{"compound": "tetragonal Ti₄CoAu₈Al₃ intermetallic", "space_group": "#123", "system": "at 8 GPa", "method": "PBEsol+SOC", "computed energy gap [eV]": 0.0}
{"compound": "stoiberite (Cu₅V₂O₁₀)", "method": "r2SCAN", "mean atomic volume [Å³/atom]": 12, "experiment": "volume = 11.50 Å³/atom (diffraction)"}
{"compound": "trigonal yttrium indium gallium nitride (YIn₂GaN₄)", "space_group": "#156", "method": "MS0", "computed energy gap [eV]": 0.8}
{"compound": "hexagonal manganese palladium germanide (MnPdGe)", "space_group": "#189", "method": "r2SCAN", "density ρ [g/cm3]": 8.42}
{"compound": "Sr2OTe", "space_group": "P4/nmm", "system": "on the lattice of Ba2OTe", "method": "LDA", "computed smallest direct gap [eV]": 2.018}
{"compound": "La4MgSi4", "space_group": "Pnma", "method": "r2SCAN", "formation enthalpy [eV per atom]": -0.6}
{"compound": "tetragonal lanthanum chromium palladium arsenide (La₂CrPd₃As₄)", "space_group": "#115", "method": "r2SCAN", "spontaneous magnetization [T]": 0.23, "degree of spin polarisation at the Fermi energy [%]": 15}
{"compound": "orthorhombic TiMo intermetallic", "space_group": "#65", "system": "(010) surface plane", "method": "r2SCAN", "electron work function [eV]": 4.7}
{"compound": "Ti3AgN", "space_group": "Cmcm", "method": "r2SCAN", "abs. cross section per particle volume (small sphere in water, 400–700 nm) [μm²/μm³]": 17, "abs. cross section per particle volume (small sphere in water, 700–1350 nm) [μm²/μm³]": 4.8}
{"compound": "monoclinic Rb₂Hg₂Te₂Se", "space_group": "#12", "method": "r2SCAN+rVV10", "number of 5p electrons per tellurium atom in filled states": 4.9, "band center ε_5p − E_VBM of occupied Te states [eV]": -1.81, "number of 4p electrons per selenium atom in filled states": 5.2, "band center ε_4p − E_VBM of occupied Se states [eV]": -1.23}
{"compound": "orthorhombic Pd₄PtSn intermetallic", "space_group": "#65", "method": "r2SCAN", "modulus of rigidity [GPa]": 48.9, "modulus of elasticity in tension [GPa]": 135, "Poisson's ratio (μ)": 0.38, "density ρ [g/cm3]": 13, "hydrostatic bulk modulus [GPa]": 183, "A^U": 1.3}
{"compound": "Sr2FeTaO6", "space_group": "P21/c", "method": "r2SCAN+U", "formation enthalpy [eV per atom]": -3.0}